DFT results

We ran PBEsol with the coupling to phonons on Ru2HfSc (space group Fm-3m, #225) and found that its Sommerfeld coefficient γ is 4.48 mJ/(mol K²).
When ScP (space group Fm-3m, #225) (on the lattice of ScAs) is calculated with r2SCAN, the bulk modulus is 72 GPa.
In the lab, AgIO3 (orthorhombic, Pca21) shows a density of 5.89 g/cm³. When AgIO3 (space group Pnma, #62) is calculated with r2SCAN, the density is 5.92 g/cm³, the energy above competing phases is 27 meV/atom and the cohesive energy is 2.82 eV/atom.
When Zn23Tm6 (space group Fm-3m, #225) is calculated with r2SCAN, the bulk modulus is 90 GPa.
When Al2OsTc (space group Fm-3m, #225) is calculated with r2SCAN, the net magnetic moment is 0.0 μB/atom.
We ran PBE on Fe2BaOS2 (space group Pmmn, #59) and found that its net magnetic moment is 0.0 μB/atom.
We ran r2SCAN+rVV10 on Hg2BaRb2F4 (space group C2/m, #12) and found that its density is 5.67 g/cm³, its energy above competing phases is 184 meV/atom and its cohesive energy is 3.49 eV/atom.
When HfNiSn (F-43m) is measured, the volume is 18.76 Å³/atom (diffraction). We ran vdW-DF-cx on half-Heusler HfNiSn (space group F-43m) and found that its volume is 19 Å³/atom.
When AlRe3Ti4 (space group Im-3m, #229) is calculated with anisotropic Eliashberg theory in PBEsol, the superconducting temperature by anisotropic Eliashberg theory is 3.1 K.
We ran r2SCAN on LuRhSn (space group P-62m) and found that its volume is 20 Å³/atom.
When CoBa2SbO6 (space group P4/mbm, #127) is calculated with r2SCAN+U, the density is 6.76 g/cm³.
When Mg3Li2Si2 (space group R3m, #160) is calculated with r2SCAN, the density is 1.86 g/cm³, the energy above competing phases is 6 meV/atom and the cohesive energy is 2.75 eV/atom.